B1 sodium bromide(001) surface, 9.1 Å thin film / r2SCAN / CBM depth below vacuum 1.71 eV [measured: NaBr (Fm-3m): surface electron affinity 0.4 eV (experimental parameter quoted from the review by Poole et al.)]
fluorite-type lutetium dihydride in Fm-3m, #225 / PET-OMAD-S (machine-learned potential) / average volume per atom 10.2 Å³/atom [measured: volume 10.62 Å³/atom (diffraction)]
CsInSiS4 in I222, #23 / r2SCAN / orientation-averaged dn/dp 69.75 10⁻³ per GPa / maximum acousto-optic figure of merit M2 for longitudinal waves 105.07 10⁻¹⁵ s³/kg / largest Brillouin scattering figure of merit n⁷p²/ρv 980.8 10⁻⁹ m² s/kg
TiNb2B4C in R-3m, #166 / r2SCAN / ρ_calc 6.34 g/cm^3 / decomposition energy (negative if stable) 9 meV/atom / cohesive energy 7.11 eV per atom / density of states at the Fermi energy 0.23 per eV per atom
V3CrP4 in P-6m2 / r2SCAN / ρ_calc 5.23 g/cm^3 / decomposition energy (negative if stable) 93 meV/atom / cohesive energy 4.62 eV per atom / density of states at the Fermi energy 0.39 per eV per atom
BiInBr6, two-dimensional crystal, in-plane strain: +1.2%, biaxial / PET-MAD-S 1.6+D3(BJ) (machine-learned potential) / lowest optical phonon frequency at Γ (imaginary shown as negative) 32.00 cm^-1
NiNbO3F in Cc, #9 / r2SCAN+U / max. atomic moment 1.71 μB / net magnetization 0.00 T / E(lowest non-FM order) − E(FM) -3 meV per magnetic atom
LiGdTe2 in R-3m / r2SCAN / bulk modulus B 33 GPa
silver-doped SnS with a dopant concentration of 10^18.8 cm⁻³, grown at 350 °C and anion share 1 / VASP (PBEsol with hybrid band edges) / base-10 logarithm of the hole concentration per cm³ 18.87 / acceptor level above the valence band maximum 0.00140 eV / decimal logarithm of the compensation charge density in cm⁻³ 13.81 / supersaturation expressed as a chemical potential difference 0.0383 eV
InBN2 in P-4m2, #115 / PBEsol / average volume per atom 9.9 Å³/atom
Heusler Ru2FeSn / r2SCAN / ρ_calc 10.58 g/cm^3 / decomposition energy (negative if stable) -41 meV/atom / cohesive energy 5.23 eV per atom / density of states at the Fermi energy 0.47 per eV per atom
Ta2Be in I4/mcm, #140 / PBEsol / elastic constant C33 273.6 GPa / elastic constant C44 144.0 GPa / isotropic Poisson ratio (VRH) 0.256 / isotropic aggregate VP 4.964 km s⁻¹ / vt (polycrystal) 2.842 km s⁻¹ / ΘD (elastic) 385.8 K
HeY3Zr5C7 in Pmmm, #47 / r2SCAN / ΔEf -0.60 eV per atom
CaIrB in Cmce / r2SCAN, for the best-conducting or the mean polarisation (remark: above a zero of ε1 at 3.97 eV that is too damped to count) / energy of the lowest-lying plasmon mode for the most conducting or the mean polarization 13.21 eV
NaNbS3 in Pna2_1, #33 / G₀W₀@r2SCAN (with r2SCAN's spin-orbit coupling added) / minimum vertical band gap from one-shot GW with spin-orbit coupling 1.31 eV / calculated minimum direct gap minus fundamental gap from G0W0 with spin-orbit coupling 0.00 eV
Li4SO in P4/mmm, #123 / PET-OMAD-S (machine-learned potential) / average volume per atom 11.4 Å³/atom
RuTeSe in Pca21 / r2SCAN / ρ_calc 8.51 g/cm^3 / decomposition energy (negative if stable) 21 meV/atom / cohesive energy 4.14 eV per atom
Y3InZrN4 in P4/nmm, #129 / r2SCAN / ρ_calc 6.22 g/cm^3 / decomposition energy (negative if stable) 130 meV/atom / cohesive energy 6.03 eV per atom / density of states at the Fermi energy 0.18 per eV per atom
YAlO3 in Pnma / r2SCAN / modulus of rigidity (G) 125 GPa / Young's modulus of elasticity 314 GPa
Sc3GaN4 in R-3m / PBEsol / ρ_calc 5.035 g/cm^3 / average nearest-neighbor distance 2.198 angstrom / unit cell dimension a 3.137 angstrom / c 30.25 angstrom / ⟨dNN⟩ (Ga site, 6-fold coordination) 2.161 angstrom
NaMnCl3 in R3c / r2SCAN+U / ρ_calc 2.66 g/cm^3 / decomposition energy (negative if stable) 19 meV/atom [measured: NaMnCl3 (ilmenite type, R-3): density 2.62 g/cm³ (293 K, immersion in toluene)]
β-brass (CuZn) in Pm-3m / r2SCAN / average volume per atom 12.4 Å³/atom [measured: volume 12.77 Å³/atom (diffraction)]
α-elemental tin in Fd-3m, #227 / PBEsol / density of states within about 0.2 eV of the Fermi energy 0.070 states/eV per atom / polycrystalline shear modulus in the Voigt-Reuss-Hill approximation 21.14 GPa / E_VRH 54.35 GPa / elastic constant C11 62.32 GPa / elastic constant C12 32.10 GPa / elastic constant C44 26.48 GPa [measured: C11 69 GPa (inelastic neutron scattering), C12 29 GPa (diamond), C44 36.2 GPa (inelastic neutron scattering); Sn (I41/amd): Young's modulus 54.3 GPa (polycrystal, 291 K, cast, static or longitudinal vibrations); Sn (tetragonal, I41/amd): shear modulus 18 GPa (298 K)]
LiAgI2 in Pmc2_1, #26 / r2SCAN+rVV10 / ρ_calc 4.61 g/cm^3 / decomposition energy (negative if stable) 14 meV/atom / cohesive energy 2.73 eV per atom
thallous chloride in Fm-3m, #225 / WC / directionally averaged hole effective mass (harmonic mean) 0.413 m_e [measured: TlCl (Pm-3m): hole mass 0.98 m_e (along perpendicular to [100], polaron mass, X point, perpendicular to 100, cyclotron resonance)]
BaAc3Au4 in Pm, #6 / r2SCAN+rVV10 / average volume per atom 30.4 Å³/atom
LaScLu2O6 in P3m1, 1 + 1 superlattice / PBE / directionally averaged hole effective mass (harmonic mean) 1.367 m_e
β-GaS in P63/mmc, sheet, 2 layers / SevenNet-l3i5+D3(BJ) (machine-learned potential) / energy of cleavage 0.30 J/m^2
LaTeBr in Pmmn, #59 / r2SCAN+D4 / ρ_calc 4.82 g/cm^3 / decomposition energy (negative if stable) 85 meV/atom
CuU3O10 in P-1, #2 / r2SCAN / ρ_calc 7.56 g/cm^3 / decomposition energy (negative if stable) -15 meV/atom / cohesive energy 6.37 eV per atom
cadmium metaarsenate in P-31m, #162 / PBEsol / ΔEf -1.36 eV per atom
tetragonal lead titanium oxide, (001)-plane biaxial strain: -3% / PBEsol (remark: doubtful) / c 4.677 angstrom / smallest first-neighbour distance of oxygen 1.751 angstrom / out-of-plane strain normal to (001) 9.799 % [measured: unstrained PbTiO3 (tetragonal perovskite (E2_1), P4mm): a = 3.9, c = 4.14 Å]